Sr2Sb2S5 (P21/c) was studied in r²SCAN+rVV10, where its volume equals 28 Å³/atom.
Pd₄Te₃Br₄ (No. 2) was studied in r²SCAN+rVV10, where its elastic constant (C44) equals 7.3 GPa, its elastic constant (C55) equals 8.7 GPa, its elastic constant (C66) equals 6.8 GPa, its elastic constant (C14) equals -3.0 GPa, its elastic constant (C15) equals 0.2 GPa and its elastic constant (C16) equals -1.0 GPa.
Within PBEsol, cubic Laves phase PuRu₂ is found to have a lowest optical phonon at the zone centre (negative if imaginary) of 46.84 cm⁻¹.
Within r2SCAN, Zr₃C₂Bi (No. 194) is found to have a mean Bader basin volume (Zr) of 13.4 Å³, a mean Bader basin volume (C) of 15.3 Å³ and a mean Bader basin volume (Bi) of 30.3 Å³.
epsilon-GaTe was studied in r²SCAN+rVV10 and r²SCAN, where its largest shear thickness coupling k2 equals 0.4 %, its largest clamped film e31f equals 0.15 C/m² and its largest harvesting figure equals 0.2 GPa.
Within HSE06, the (110) surface of MoAl4 (I4/m) (9.3 Å film) is found to have a calculated band gap of 0.0 eV.
ordered HfSe₁.₅S₀.₅ (No. 164) was studied in r²SCAN+rVV10 shifted to the HSE06 gap, where its calculated onset above band gap equals 0.34 eV, its onset of direct absorption at 10 per μm equals 2.29 eV, its direct absorption at 589 nm equals 1.4 per μm and its efficiency of an ideal solar cell 0.5 μm thick by direct absorption equals 21.0 %.
Na₃In₃VCl₈ (No. 166) was studied in r²SCAN+U+rVV10 shifted to the HSE06 gap, where its calculated onset above band gap equals 0.63 eV, its onset of direct absorption at 10 per μm equals 3.79 eV, its direct absorption at 589 nm equals 0.00 per μm and its efficiency of an ideal solar cell 0.5 μm thick by direct absorption equals 5.9 %.
CrO(SeO₄) (No. 2) was studied in r2SCAN, where its elastic constant (C24) equals 5.3 GPa, its elastic constant (C25) equals 17.4 GPa, its elastic constant (C26) equals 39.3 GPa, its elastic constant (C34) equals -28.9 GPa, its elastic constant (C35) equals -35.3 GPa and its elastic constant (C36) equals 22.1 GPa.
SrIr2P2 (I4/mmm) (+1.5% uniaxial strain along [110]) was studied in PBEsol, where its volume equals 18 Å³/atom.
Within r2SCAN, Zr8Ti (I4/mmm) is found to have a mean Bader charge (Zr) of -0.02 e and a mean Bader charge (Ti) of 0.20 e.
Within r2SCAN, TiAsS (Immm) is found to have an elastic constant (C44) of 60.8 GPa, an elastic constant (C55) of 97.5 GPa and an elastic constant (C66) of 66.1 GPa.
Within r2SCAN, Ir₂CrGa (No. 139) is found to have a resistivity times mean free path along worst axis of 62.3 ×10⁻¹⁶ Ω m².
Rh₂Zn₂H (No. 64) was studied in r2SCAN, where its density equals 9.86 g/cm³, its energy above competing phases equals 31 meV/atom, its cohesive energy equals 3.55 eV/atom and its states at Fermi level equals 0.26 per eV per atom.
Within r²SCAN+rVV10, SbF₃ (No. 148) is found to have an energy above hull of 78 meV/atom, a cohesive energy of 3.80 eV/atom, a density of 3.70 g/cm³ and a formation energy with spin-orbit coupling of -2.421 eV/atom. Measurements on SbF3 (Ama2) find a cohesive energy of 352 kcal/mol, or 3.82 eV per atom (298 K) and a formation enthalpy of -907 kJ/mol. Measurements on SbF3 (orthorhombic, Ama2) find a density of 4.379 g/cm³ (294 K).
A neutral Ag vacancy defect in Ag₄SnSe₅ (No. 87) (Ag-rich) was studied in r2SCAN, where its defect formation energy equals 0.7 eV.
Within r2SCAN, HfAu₂Zn (No. 225) is found to have an energy of formation of -0.5 eV/atom.
Mg₂TaN₃ (No. 15) (at 600 K) was studied in r2SCAN, where its frequency below which heat is carried (50%) equals 63 cm-1 and its frequency below which heat is carried (90%) equals 204 cm-1.
Within r2SCAN, a NaAuS(100) slab (No. 12) is found to have a surface energy of 0.3 J/m2.
InGa2B2Sb5 (R3m) was studied in r2SCAN, where its lowest optical phonon at the zone centre (negative if imaginary) equals 31.49 cm⁻¹.
Within r2SCAN, YSc₂N (No. 166) is found to have a states at the Fermi level of 0.79 per eV per atom.
CaAl2Si2-type BaMg₂As₂ (No. 164) was studied in r²SCAN+rVV10, where its gap slope with pressure equals -11.8 meV/GPa, its calculated gap slope with log volume equals 0.60 eV and its hydrostatic bulk modulus equals 50.8 GPa.
α-NaSbS₂ (on the r2SCAN structure) was studied in mTASK, where its calculated band gap equals 1.9 eV. When it is measured, the optical gap is 1.73 eV (at room temperature, by diffuse reflectance, on a powder).
a CrRuP(102) slab (No. 62) was studied in r2SCAN (remark: may be polar), where its surface energy equals 2.1 J/m2.
Within r²SCAN + SOC, holes in AlPO₄ (No. 4) is found to have a Seebeck coefficient at 600 K (doping 1e+18 per cm³) of 784 μV/K, a Seebeck coefficient at 600 K (doping 1e+19 per cm³) of 586 μV/K, a Seebeck coefficient at 600 K (doping 1e+20 per cm³) of 388 μV/K and a Seebeck coefficient at 600 K (doping 1e+21 per cm³) of 195 μV/K.
SrTa₂O₆ (No. 12) was studied in r2SCAN, where its highest phonon frequency equals 886 cm-1, its highest longitudinal phonon frequency at gamma equals 886 cm-1, its mean phonon frequency equals 360 cm-1, its Debye temperature of the mean phonon frequency equals 690 K, its widest phonon gap equals 0 cm-1 and its zero point energy equals 66.9 meV/atom.
Within r2SCAN, Sc4RhPdCu2 (R-3m) is found to have an absorption of a small sphere in water (400 to 700 nm) of 26 μm²/μm³ and an absorption of a small sphere in water (700 to 1350 nm) of 7.6 μm²/μm³.
Within r2SCAN, Mo₆SbS₈ (No. 148) is found to have a unscreened plasma energy of free electrons of 1.50 eV, a least unscreened plasma energy over polarisations of 1.14 eV, a lowest plasmon of 22.06 eV, a sunlight absorbed by an opaque piece of 55 %, a daylight through a 10 nm film of 27 % and a width of hyperbolic range of 0.00 eV.
Within r2SCAN, W₂Al₃Ge (No. 1) is found to have an energy of the cheapest swap of two unlike atoms of -0.09 eV.
Within r2SCAN, Ag₅SiS₄ (No. 59) is found to have a states at the Fermi level per eV per atom of its element (Ag 4d) of 0.054, a states at the Fermi level per eV per atom of its element (Si 3p) of 0.082 and a states at the Fermi level per eV per atom of its element (S 3p) of 0.16.
FrK₃Cl₄ (No. 65) was studied in PBEsol (remark: doubtful), where its hole mass (harmonic mean over directions) equals 1.598 m_e.
Within r2SCAN, Fe₉Si (No. 194) is found to have a calculated band gap of 0.0 eV.